Computed values

BeFe<sub>2</sub>Ti in Fm-3m was studied in r2SCAN meta-GGA, where its average volume per atom equals 11.1 Å³/atom.

BaMgSn in P4/nmm was studied in r2SCAN with spin-orbit coupling, where its E<sub>g</sub> (r2SCAN+SOC) equals 0.00 eV and its non-trivial energy gap calculated with r2SCAN equals 0.00 eV.

Zn<sub>2</sub>STe in R3m was studied in DFT (PBEsol), where its minimum optical phonon frequency ω<sub>min</sub> at the Γ point (imaginary modes negative) equals 48.20 cm^-1.

Mg<sub>2</sub>SrP<sub>2</sub> in P-3m1 (lattice fixed to that of SrMg<sub>2</sub>As<sub>2</sub>) was studied in DFT (PBE), where its static dielectric constant equals 16.9.

monoclinic Cr<sub>3</sub>Se<sub>4</sub> in C2/m (uniaxial strain ε = +2% along [010]) was studied in DFT (PBE), where its average volume per atom equals 20.2 Å³/atom.

D0c AlPt<sub>3</sub> was studied in DFT (PBEsol), where its mean density of states in a window of roughly ±0.4 eV centred on E<sub>F</sub> equals 0.519 states/eV per atom, its Voigt–Reuss–Hill shear modulus equals 88.29 GPa, its VRH-averaged elastic modulus E equals 237.0 GPa, its elastic constant C<sub>11</sub> equals 400.8 GPa, its elastic constant C<sub>12</sub> equals 147.1 GPa and its elastic constant C<sub>13</sub> equals 206.2 GPa.

Within r2SCANh, AuLaOS in P4/nmm is found to have an average volume per atom of 18.6 Å³/atom.

Co<sub>3</sub>TlO<sub>6</sub> in C2/m was studied in r2SCAN+U, where its formation energy from the elements equals -1.09 eV per atom.

Within r2SCAN meta-GGA, KAsS<sub>2</sub> in Cc (remark: without LO-TO splitting) is found to have a top zone-centre optical mode of 400 cm^-1.

Within PET-MAD-S 1.6+D3(BJ) (machine-learned potential), a two-dimensional structure of InSe (two monolayers stacked with a 180° twist, selenium over hollow sites) is found to have an adhesion energy between the two layers of 0.287 J m-2.

Sr2Mn2BiAs3 in Pmmn was studied in r2SCAN meta-GGA, where its formation energy from the elements equals -0.89 eV per atom.

NbCu<sub>4</sub>S<sub>4</sub>Cl in C2 was studied in r2SCAN+rVV10, where its total magnetic moment per atom equals 0.00 Bohr magnetons per atom.

Within r2SCAN meta-GGA, NaCdF3 in R-3 is found to have a density of 4.47 g/cm^3 and an E<sub>coh</sub> per atom of 3.61 eV per atom.

A (11-20)-oriented surface of GaScN<sub>2</sub> in P3m1 (d<sub>slab</sub> = 5.0 Å) was studied in HSE03, where its calculated smallest valence-to-conduction band gap at the same k-point equals 2.375 eV.

N<sub>2</sub>H<sub>8</sub>PdCl<sub>4</sub> in P422 was studied in the Bethe-Salpeter equation (on r2SCAN's bands), where its lowest singlet exciton binding energy from the Bethe–Salpeter equation equals 2.531 eV, its first bright exciton energy above S<sub>1</sub> equals 2105 meV, its total oscillator strength f<sub>tot</sub> of the first bright exciton equals 0.39 per nm³, its f<sub>osc</sub> (first bright exciton, optimal polarization) equals 0.6 per nm³ and its lowest-exciton singlet-triplet energy gap ΔE<sub>ST</sub> equals 598.2 meV.

AlAgO<sub>2</sub> in Pna2<sub>1</sub> was studied in r2SCAN+rVV10, where its average volume per atom equals 12.6 Å³/atom. Measurements on AlAgO2 (Pna21) find a volume of 12.73 Å³/atom (diffraction).

A two-dimensional structure of rhombohedral Sb<sub>2</sub>Se<sub>3</sub> (1-layer slab) was studied in PBE+D3(BJ), where its cleavage energy equals 0.42 J m-2.

Sr2NiSbO6 in I4/m was studied in r2SCAN+U, where its formation energy from the elements equals -2.21 eV per atom.

Within r2SCAN meta-GGA, ReTeS in F-43m is found to have a density of 8.83 g/cm^3 and an E<sub>coh</sub> per atom of 4.70 eV per atom.

Zn<sub>3</sub>MgO<sub>4</sub> in Pm (P = 2 GPa) was studied in DFT (PBE), where its average volume per atom equals 12.2 Å³/atom.

LiAgIn2Te4 in I-4 was studied in DD-r2SCANH with spin-orbit coupling, where its DD-r2SCANH minimum direct gap minus fundamental gap equals 0.00 eV.

Within optB86b-vdW, a two-dimensional structure of GeSb<sub>2</sub>Se<sub>2</sub>Te<sub>2</sub> in R3m (1-layer slab) is found to have a cleavage energy of 0.43 J m-2.

Within PET-MAD-S 1.6 (machine-learned potential), Al<sub>4</sub>RuOs in C2/m (+1.2% shear deformation between [010] and [100]) (remark: without LO-TO splitting) is found to have a top zone-centre optical mode of 458 cm^-1.

A sheet of Si2CO2 in I-4m2 (3 layers) was studied in MACE-MPA-0+D3(BJ) (machine-learned potential), where its cleavage energy equals 0.37 J m-2.

Within r2SCAN meta-GGA, GeSi<sub>3</sub> in P-4m2 ((001) in-plane biaxial strain of -2.4%) is found to have a strain energy per atom of 13.68 meV/atom and an average in-plane stress (tensile positive) of -4.538 GPa.

D022 Pt<sub>3</sub>V was studied in DFT (PBE), where its largest atom-resolved magnetic moment equals 0.86 Bohr magnetons, its magnetization equals 0.00 T, its abs(P(E<sub>F</sub>)) equals 0.0 % and its energy gain of the FM state over the most stable alternative spin configuration equals -11 meV per magnetic atom. As measured, it has a saturation moment per atom of 0.025 μB (4.2 K, high-field magnetization to 150 kOe). As measured, Pt3V (phase not stated) has an ordered moment of 1 μB (for V, 1.7 K, atomically ordered).

Within r2SCAN meta-GGA, TaSnKS<sub>5</sub> in P1 is found to have an electronic contribution to the dielectric constant of 5.91.

Cs6PtSeI2 in P4/nmm was studied in r2SCAN+rVV10 (remark: the crystal is unstable), where its decomposition energy for loss of solid I equals 3.33 eV per I atom.

Within DFT (PBEsol), HfN in P6<sub>3</sub>/mmc (lattice fixed to that of NbN) is found to have a mean density of states in a window of roughly ±0.2 eV centred on E<sub>F</sub> of 0.291 states/eV per atom, an isotropically averaged Drude plasma energy of 6.126 eV, a basal-plane Drude plasma energy ħω_p of 4.720 eV, a Drude plasma energy ħω_p along the c axis of 8.248 eV, a direction-averaged resistivity scaling figure of merit (ρ<sub>0λ</sub>) of 9.624 10⁻¹⁶ Ω m² and an in-plane ρλ product of 17.27 10⁻¹⁶ Ω m². Experiment gives HfN (Fm-3m) a plasma energy of 8.01 eV (film, 295 K, Drude-Lorentz fit to published optical spectra), a plasma energy of 8.09 eV (film, 295 K, Drude-Lorentz fit to published optical spectra) and a plasma energy of 7.3 eV (film, 295 K, Drude-Lorentz fit to published optical spectra).

Within r2SCAN+rVV10, EuSbS<sub>2</sub>F in P4/nmm (remark: the magnetic order is undecided) is found to have a total magnetic moment per atom of 1.35 Bohr magnetons per atom.

Within r2SCAN, of the electrons alone, at long wavelengths, Pb<sub>3</sub>BaS<sub>4</sub> in R-3m is found to have an index of refraction of 3.036 and a birefringence of 0.237.

Al<sub>4</sub>As<sub>3</sub>Sb in P3m1 was studied in DFT (PBEsol), where its bulk modulus B<sub>0</sub> equals 66 GPa.